| Compound | Symmetry | Case | Functional | Remark | Calculated min. direct gap [eV] | expt. |
|---|---|---|---|---|---|---|
| SiC | No. 187 | - | rev-vdW-DF2 | - | 1.820 | SiC (3C, F-43m): smallest direct gap 6.0 eV (298 K) |
| Si3Ge5 | Pm | - | MS2 | - | 0.726 | - |
| BN | F-43m | - | GFN1-xTB (tight binding) | - | 9.876 | BN (hexagonal (h-BN), P63/mmc): smallest direct gap 6.4 eV (film, 300 K, photocurrent spectroscopy) |
| ScGaPAs | R3m | - | GW (G₀W₀@PBEsol) | - | 1.865 | - |
| W3MoO12 | Pmm2 | - | PBE0@PBE | - | 2.612 | - |
| AlBP2 | No. 156 | - | HSE | - | 2.096 | - |
| K2S | No. 225 | - | GW (G₀W₀@PBE) | - | 4.304 | - |
| WTe2 | - | sheet, two layers, parallel, Te over Te | HSE | - | 1.628 | - |
| CaSnF6 | Fm-3m | on the lattice of CaPbF6 | HSE06@PBE | - | 7.709 | - |
| Ba2TiSnO6 | Fm-3m | - | r2SCANh | - | 4.565 | - |
| half-Heusler VCoSn | No. 216 | - | SCAN | - | 1.458 | - |
| KH | Fm-3m | - | HSE06@PBE | - | 4.485 | - |
| NaBiTi2O6 | No. 123 | - | HSE | - | 3.770 | NaBiTi2O6 (alloy, R3c): band gap 3.26 eV (diffuse reflectance) |
| rock-salt CsCl | Fm-3m | - | r²SCAN | - | 5.505 | CsCl (CsCl type, Pm-3m): band gap 8.3 eV (mostly low-temperature values) |
| Cs2PbCl6 | No. 225 | on the lattice of Cs2PtCl6 | GGA-PBEsol | - | 1.204 | - |
| ZrPtGe | F-43m | -1% biaxial strain in the (111) plane | PBE0@PBE | - | 3.037 | - |
| α-Zr2N2S | - | at 2 GPa | B3LYP | - | 3.107 | - |
| rock salt ScN | No. 225 | - | r2SCANh | doubtful: the step to a band edge, which was taken from another method's bands, may not hold here | 1.980 | smallest direct gap 2.1 eV (rock-salt) |
| Sn4S3Se5 | No. 8 | -3% biaxial strain in the (010) plane | HSE06@PBE | - | 1.026 | - |
| Ga3P2N | No. 119 | - | GGA-PBEsol | - | 0.214 | - |
| MgO | Fm-3m | -1.2% biaxial strain in the (111) plane | HSE | - | 6.597 | unstrained MgO (rock-salt, Fm-3m): band gap 7.8 eV (approximate) |
| zinc blende MgSe (110) surface | No. 216 | 10.5 Å film | PBE+D3(BJ) | - | 2.756 | bulk MgSe (zincblende, F-43m): band gap 4.0 eV |
| Sc2AlN3 | P-3m1 | - | PBE0 | - | 3.758 | - |
| vacancy-ordered double perovskite Cs2PtCl6 | - | - | optB88-vdW | - | 1.925 | optical gap 2.16 eV (powder) |
| zinc blende InP (110) surface | No. 216 | 8.4 Å film | r²SCAN | - | 1.619 | bulk InP (zincblende, F-43m): band gap 1.34 eV (300 K, direct) |
| jervisite (NaScSi2O6) | - | (001) facet, 5.1 Å film | GGA-PBEsol | - | 2.790 | - |
| cubic Y2O3 | Ia-3 | at 8 GPa | GGA-PBE | - | 4.487 | Y2O3 (Ia-3) at ambient pressure: band gap 5.6 eV (approximate) |
| GeSe | - | 2D sheet, two layers, turned 180°, Ge over Ge | HSE06@PBE | - | 2.134 | - |
| In2AlPAs2 | No. 156 | - | HSEsol | - | 1.037 | - |
| Li4Cl3Br | No. 12 | +3% biaxial strain in the (001) plane | GW (G₀W₀@PBEsol) | - | 7.863 | - |
| brucite (MgH2O2) | - | at 1.5 GPa | HSE06@PBE | - | 6.652 | - |
| rock-salt NaCl | Fm-3m | - | r²SCAN | - | 6.000 | band gap 8.5 eV (NaCl type) |